Calculated properties

| formula | space group | system | theory | theoretical band gap [eV] | experiment |
|---|---|---|---|---|---|
| orthorhombic BCoNi | #69 | - | AM05 | 0.00 | - |
| tetragonal Ag5In4PdSc2 | #107 | - | OFR2 | 0.00 | - |
| rhombohedral Be2Cl8K3 | #166 | - | DFT-HSE06 | 0.00 | - |
| hexagonal B2Co3Ho | #191 | - | DFT-HSE06 | 0.00 | - |
| La6CO5 | C2/m | (010) surface, 10.9 Å film | DFT-HSE06 | 0.00 | - |
| hexagonal Fe6Ge4Si2Ti | #191 | under uniaxial strain of +3% in the [1-100] direction | PBEsol+DMFT | 0.00 | - |
| ThNCl | P4/nmm | - | DD-r2SCANH with spin-orbit coupling | 4.10 | band gap = 3.79 eV (UV-vis diffuse reflectance) |
| 4H-SZn | - | - | GW (G₀W₀@r2SCAN) | 3.71 | band gap = 3.85 eV (4H) |